Simulation summary

| Crystal | Space group | System | Functional | Computed widest gap near the Fermi level [eV] | Computed gap between filled and empty levels [eV] | measured |
|---|---|---|---|---|---|---|
| Bi3InSe6 | Cmc21 | - | r2SCAN | 1.260 | 1.260 | Bi1.5In0.5Se3 (alloy, R-3m): band gap 0.6 eV (film, optical) |
| H$_2$ILiSe | Pmma, no. 51 | neutral $\mathrm{Vac_{Li}}$ defect, calculated in a cell of 40 atoms | PBEsol+D3(BJ) | 3.355 | 0.000 | - |